Calculated properties

r2SCAN+SOC run on Sr2Te3O8 (space group C2/c), n-type carriers finished: peak τ-scaled power factor σS²/τ at 300 K = 12 ×10¹⁰ W/(m K² s)
r²SCAN run on Pt2DyGe2 (space group I4/mmm) finished: reflectance (λ = 450 nm) = 40 %, reflectance (λ = 550 nm) = 48 %, reflectance (λ = 633 nm) = 52 %, reflectance (λ = 650 nm) = 55 %
r²SCAN run on BaCuSi (space group P-6m2), Pd substituting for Cu, 1 in 12 finished: D(E) averaged from about 0.4 eV below to about 0.4 eV above E_F = 0.725 states/eV per atom
r²SCAN run on Ba2ZnGa7 (space group P-4m2) finished: Im ε_inter at ħω = 0.5 eV = 74, Im ε_inter at ħω = 0.75 eV = 36, Im ε_inter at ħω = 1 eV = 25, Im ε_inter at ħω = 1.25 eV = 20, Im ε_inter at ħω = 1.5 eV = 20, Im ε_inter at ħω = 2 eV = 28
Boltzmann equation in r2SCAN run on Cu2MgSiSeS3 (space group Cm) finished: relative coherence contribution to the lattice thermal conductivity at 300 K (BTE, r2SCAN) = 2.54 %, ratio of the largest to the smallest principal lattice thermal conductivity at 300 K calculated with r2SCAN = 1.18, lowest directional κ_L at 300 K (r2SCAN) = 4.77 W/(m·K), mean relative phonon linewidth at 300 K (r2SCAN) = 2.7 %, mean κ_lat at T = 300 K obtained by solving the phonon Boltzmann equation with r2SCAN force constants = 5.34 W/(m·K)
HSE06 run on CdS (space group R3m) finished: high-frequency dielectric constant ε_∞ = 5.12, index of refraction = 2.26, refractive index anisotropy (Δn) = 0.005, electronic zero-frequency reflectivity R(0) = 0.150, clamped-ion polarisability = 6.92 Å³ per formula unit [experimental value: CdS (P63mc): electronic permittivity = 5.27 (298 K), size of the birefringence = 0.017 (single crystal, at 1400 nm); CdS (phase not stated): refractive index = 2.5 (average)]
r²SCAN run on Mg3IrPd2 (space group Cmmm) finished: heat of formation = -0.62 eV per atom
HSE06 run on AgKTe (space group P63/mmc) finished: calculated min. direct gap = 1.42 eV, calculated SOC-corrected band gap = 1.22 eV, calculated minimum direct band gap with spin-orbit coupling = 1.22 eV
r2SCAN+rVV10 run on orthorhombic PbCsBr3 finished: electron density-of-states effective mass = 0.47 m₀, N_c at 300 K = 8.1e+18 per cm³, energy difference between the first and second conduction bands = 0.00 eV, hole eff. mass = 0.29 m₀, DOS effective mass m*_DOS (holes) = 0.28 m₀, N_v at 300 K = 3.6e+18 per cm³ [experimental value: hole mass = 0.26 m_e (angle-resolved photoelectron spectroscopy)]
r²SCAN run on Zn6RhNiBa2 (space group R-3m) finished: zinc 3d occupation number per atom = 10, mean energy of the filled zinc 3d states measured from the Fermi level = -7.30 eV
r²SCAN run on InZn3Ag4Ba2 (space group P-4m2) finished: Im ε_inter at ħω = 3 eV = 3.8, Im ε_inter at ħω = 5 eV = 4.0
r²SCAN run on Mn2LaGeP (space group I4mm) finished: plasma energy = 1.94 eV, root-mean-square Fermi velocity = 2.62 ×10⁵ m/s, bulk resistivity × electron mean free path = 36.5 ×10⁻¹⁶ Ω m², minimum plasma frequency = 1.73 eV, highest plasma frequency ω_p in any direction = 2.29 eV, resistivity–mean free path product along the best axis = 28.3 ×10⁻¹⁶ Ω m²
r²SCAN run on Ga8Ag2Ir (space group C2/m) finished: reflectance (λ = 450 nm) = 66 %, reflectance (λ = 550 nm) = 67 %, reflectance (λ = 633 nm) = 65 %, reflectance (λ = 650 nm) = 64 %
r²SCAN run on CuAgF6 (space group P312) (remark: without LO-TO splitting) finished: highest-frequency Γ mode without LO–TO splitting = 489 cm⁻¹
r2SCAN+rVV10 run on CsCl-type PrCd(110)/cubic boron arsenide (110) finished: shortest interatomic distance across the interface = 2.53 Å, interface dipole potential = -1.70 eV
r2SCAN+rVV10 run on Bi2Ba6NS (space group Fm-3m) finished: L* (CIELAB colour) = 64, a* = 1, b* value = -3, colour coordinate C* (CIELAB) = 3
r²SCAN run on TaNbZn2 (space group P4/mmm) finished: cell volume per atom = 15.8 Å3/atom
HSE03 run on NbAs (space group I41md), +2.25% [100]/[001] shear strain finished: calculated E_gap = 0.00 eV [experimental value: unstrained NbAs (I41md): band gap = 0 eV (a metal, no gap)]
r²SCAN run on BiSn6Ir5 (space group I4mm) finished: plasma energy = 1.61 eV, root-mean-square Fermi velocity = 3.80 ×10⁵ m/s, bulk resistivity × electron mean free path = 78.3 ×10⁻¹⁶ Ω m², minimum plasma frequency = 1.47 eV, highest plasma frequency ω_p in any direction = 1.68 eV, resistivity–mean free path product along the best axis = 73.1 ×10⁻¹⁶ Ω m²
rigid-ion Morse (force field) run on ordered Mg1.5Zn0.5SiO4 (space group R-3m) finished: elastic modulus C44 = 95.85 GPa, Voigt-Reuss-Hill Poisson ratio ν_VRH = 0.271, speed of sound (longitudinal, polycrystalline) = 8.957 km/s, shear sound speed (polycrystalline) = 5.024 km/s, Debye temperature (elastic) = 783.1 K
r²SCAN run on amorphous Hf55La25Ta20 oxide (remark: a learned potential made the glass) finished: static dielectric constant ε_0 = 20.653
r²SCAN run on ZrY3Li3Se8 (space group R-3m) finished: electron band mass = 0.70 m₀
r2SCAN+rVV10 run on hexagonal antiperovskite Ba3SbN (space group P63/mmc), (11-20) face, top layer Ba, then BaSbN, from the bulk band edges finished: CBM depth below vacuum = 1.11 eV
r2SCAN+rVV10 run on a-HfTiOx (Hf:Ti = 52:48) (remark: a learned potential made the glass) finished: ε_∞ = 5.00, static dielectric constant ε_0 = 26.3
r2SCAN+rVV10 with HSE06 band edges run on arsenic(01-12) contact to monolayer bismuth oxyiodide (remark: this method failed a lab check: a barrier's change between two contacts, against spectra) finished: E_c − E_F at the interface = -0.209 eV, E_F − E_v at the interface = 2.26 eV
r2SCAN with HSE06 band edges run on hexagonal-diamond Ge (space group P63/mmc), As on Ge's site, in the growth that favours it most (remark: further charges may be stable) finished: ΔH_f (E_F = E_VBM + E_g/2) = 0.60 eV
r²SCAN run on GaCo2CrC (space group P4/mmm) finished: EFG V_zz (C) = -1.08 ×10²¹ V/m², η_Q(C) = 0.00
r²SCAN run on Mg3BN3 (space group P4/mmm) finished: elastic stiffness constant C11 = 294 GPa, elastic stiffness constant C12 = 16.2 GPa, elastic stiffness constant C13 = 53.2 GPa, elastic stiffness constant C33 = 286 GPa, elastic stiffness constant C44 = 29.5 GPa, elastic stiffness constant C66 = 48.7 GPa
r²SCAN run on Na4Li2SnO5 (space group I4mm) finished: mean Bader basin volume V_Bader of Na = 7.9 Å^3, mean Bader basin volume V_Bader of Li = 3.2 Å^3, mean Bader basin volume V_Bader of Sn = 12.0 Å^3, mean Bader basin volume V_Bader of O = 17.5 Å^3
r²SCAN run on Y6BiAs2S3 (space group C2/m) finished: L* (CIELAB colour) = 56, a* = -2, b* value = -8, colour coordinate C* (CIELAB) = 9
PBEsol run on HfZr2Ni (space group P4/mmm), on the lattice of HfZr2Pd finished: D(E) averaged from about 0.2 eV below to about 0.2 eV above E_F = 0.974 states/eV per atom, Fermi-surface average of v_F = 3.006 10⁵ m/s
r2SCAN+rVV10 run on Pm-3m MgAg(110) on C2/c Nb2O5(001) (remark: this method failed a lab check: work of separation) finished: work of separation = 1.04 J m⁻²